Simulation summary

Mg2AgAu in Fm-3m, cubic / r2SCAN meta-GGA / DOS at EF with SOC 0.26 per eV per atom
wurtzite BeO / revPBE+D3 (remark: of the electrons alone, at long wavelengths) / optical refractive index 1.76 / linear birefringence 0.0183 [experiment: refractive index 1.719 (bromellite (wurtzite type), at 589 nm), size of the birefringence 0.015 (bromellite, at 589 nm)]
Hf2TiNi2Rh2As4 in Pm, monoclinic / r2SCAN meta-GGA / √⟨u_a²⟩ of Hf at 298 K 0.070 Å / rms displacement u_rms of Hf along [010] at T = 298 K 0.071 Å / Hf c-axis RMS displacement at 298 K 0.066 Å / √⟨u_a²⟩ of Ti at 298 K 0.070 Å / rms displacement u_rms of Ti along [010] at T = 298 K 0.076 Å / Ti c-axis RMS displacement at 298 K 0.073 Å
Sr2ZnReO6 in I4/m / r2SCAN meta-GGA / Zn 3d orbital occupancy per atom 9.9 / band center ε_3d − EF of occupied Zn states -6.48 eV / Re 5d orbital occupancy per atom 4.1 / band center ε_5d − EF of occupied Re states -6.47 eV / O 2p orbital occupancy per atom 5.1 / band center ε_2p − EF of occupied O states -4.71 eV
2H-WS2 in P63/mmc, hexagonal, O atom occupying a S lattice site paired with an O atom occupying a S lattice site (O_{S}–O_{S}) / HSE06 hybrid DFT / pair binding energy (isolated defects minus complex) for (O_{S}-O_{S}) (q = 0) formed from O_{S} (q = 0) + O_{S} (q = 0) 0.22 eV
TiNbSi2 in C2/m, monoclinic / MS-B86bl / density of states within about 0.2 eV of the Fermi energy 0.521 states/eV per atom / Fermi-surface average of vF 4.960 10⁵ m/s
Rh5Ir2Pt in I4/mmm, tetragonal / r2SCAN meta-GGA / N(EF) 1.11 per eV per atom
(10-11)-oriented GeSi5 surface in R32, rhombohedral, 11.1 Å film, hydrogen-capped / GGA-PBEsol / E_vac − E_VBM 4.63 eV
ordered Na0.5Li0.5TaS2 in P-3m1, trigonal, -1.5% biaxial strain in the (0001) plane / HSE06 hybrid DFT / strain component in the direction normal to (0001) 0.818 %
LaNiGaN in P4/nmm, tetragonal / r2SCAN meta-GGA / main component Vzz of the EFG tensor at La 1.58 ×10²¹ V/m² / ηQ(La) 0.00 / size of the La NMR quadrupolar coupling CQ 7.86 MHz / highest NQR transition frequency for La 1.69 MHz / main component Vzz of the EFG tensor at Ni -0.35 ×10²¹ V/m² / ηQ(Ni) 0.00
HfSSe in P3m1, trigonal, at 6 GPa / rVV10 / lowest q = 0 optical phonon frequency ν_opt (minus sign if imaginary) 25.49 cm^-1
Na2Li2NiTeO6 in C2, monoclinic / r2SCAN+U / main component Vzz of the EFG tensor at Ni 3.09 ×10²¹ V/m² / ηQ(Ni) 0.15 / size of the Ni NMR quadrupolar coupling CQ 12.1 MHz / highest NQR transition frequency for Ni 6.08 MHz / main component Vzz of the EFG tensor at Te 0.93 ×10²¹ V/m² / ηQ(Te) 0.87
CaF2-type NiSi2(110)/tetragonal Ba4As2O(001) interface / r2SCAN+rVV10 with HSE06 band edges (remark: this method failed a lab check: a barrier's change between two metals on one substrate) / Schottky barrier to the conduction band 0.806 eV / Schottky barrier to the valence band 0.327 eV
TiAu2 in I4/mmm, tetragonal, +3.6% shear strain between [100] and [001] / GGA-PBEsol / nearest-neighbor distance averaged over all atoms 2.749 Å / minimum first-shell distance around Au 2.749 Å / longest Au–X distance (X = first-shell neighbor) 2.833 Å
Fr2PbF6 in P-3m1, trigonal / HSE06 hybrid DFT / calculated bandgap energy 5.60 eV
a-In2O3-SnO2-ZrO2 (molar ratio 38.9:34.7:26.4) / r2SCAN+rVV10 (remark: a learned potential made the glass) / mass density (ρ) 6.412 g cm⁻³ / elastic modulus (E) 111 GPa / average coordination number of the cations 5.77 / mean bond distance 2.125 Å / formation energy -2.15 eV atom⁻¹
H-phase Ti2AlN(0001) on a tetragonal BaNb7O9(001) substrate / r2SCAN+rVV10 / interfacial work of separation 2.36 J m-2 / minimum interfacial distance 2.06 Å / contact potential difference Φ(film) − Φ(substrate) 1.87 eV
MnPdF6 in R-3, rhombohedral / HSE06 hybrid DFT / calculated min. direct gap 3.48 eV
CaMg4In15 in P4/mmm, tetragonal / r2SCAN meta-GGA / spectral reflectance R(λ) at 450 nm 87 % / spectral reflectance R(λ) at 550 nm 88 % / spectral reflectance R(λ) at 633 nm 89 % / spectral reflectance R(λ) at 650 nm 89 %
NiPd5Pt6 in Immm, orthorhombic / r2SCAN meta-GGA / magnetic moment per atom 0.34 μ_B/atom
Bi3AlS6 in Cmc21 / phonons at Γ and the response to a field (r2SCAN+rVV10) / relative permittivity εr (static, AMSET input) 62.9 / effective polar-mode energy Epo 25 meV
Hf6PtGe2 in P31m, Au substituting for Pt, 1 in 6 / r2SCAN+SOC (remark: doubtful: it includes the strain energy of another functional's geometry) / substitution energy E_sub 1.28 eV
SrTaO3 in I4/mcm, tetragonal / r2SCAN meta-GGA / density of states within about 0.2 eV of the Fermi energy 0.236 states/eV per atom
orthorhombic GeS in Pnma, orthorhombic / AMSET without the carriers' screening of phonons (r2SCAN's bands fitted to HSE06's, with spin-orbit coupling) / relative contribution of polar optical phonons to electron scattering in the pure crystal at room temperature 85 % / AMSET n-type PF_best/PF_worst at room temperature and the optimal doping for the best axis 2.2 / peak n-type thermoelectric power factor S²σ at room temperature along the most favorable axis, from AMSET 34.5 μW/(cm K²) / n-type electrical conductivity from AMSET at a carrier density of 10¹⁹ cm⁻³ and T = 300 K 82 S/cm / electron mobility at n = 10¹⁹ cm⁻³ and 300 K (AMSET) 51 cm2/V·s
ordered Ba0.5Ca0.5AgSb in P-3m1, trigonal / r2SCAN+rVV10 / Sb 5p orbital occupancy per atom 4.6 / Sb 5p-band center vs. VBM (occupied states) -2.71 eV
K2Be2SnF8 in R-3m, rhombohedral / r2SCAN meta-GGA / energy separation ΔE to the next valence band 1.72 eV
La3Co2Ni4 in C2/m, monoclinic / r2SCAN meta-GGA / orbital-resolved DOS at EF for La 5d (eV⁻¹ per La atom) 0.37 / orbital-resolved DOS at EF for La 4f (eV⁻¹ per La atom) 0.037 / orbital-resolved DOS at EF for Co 3d (eV⁻¹ per Co atom) 0.56 / orbital-resolved DOS at EF for Ni 3d (eV⁻¹ per Ni atom) 0.34
RbK2BN2 in I4/mmm / r2SCAN meta-GGA / effective mass of electrons 0.43 m0
Ba3P2 in Ia-3, cubic / r2SCAN+rVV10 / elastic stiffness C11 38.7 GPa / elastic stiffness C12 23.2 GPa / elastic stiffness C44 9.1 GPa
CsTlMnCl4 in P21/m / r2SCAN+U+rVV10 / E_f -1.69 eV atom⁻¹
MoBr3 in Pmmn, orthorhombic / rev-vdW-DF2 / lattice constant a 6.021 Å / cell length b 11.408 Å / c-axis lattice parameter 6.600 Å [experiment: a = 6.077, b = 11.442, c = 6.605 Å (X-ray diffraction, on the paper's own axes)]
Sb2SiTe4 in R-3m, rhombohedral, positive charge carriers (holes) / HSE06 with spin–orbit coupling / thermopower at 900 K for a doping level of 1e+20 cm⁻³ 236 uV/K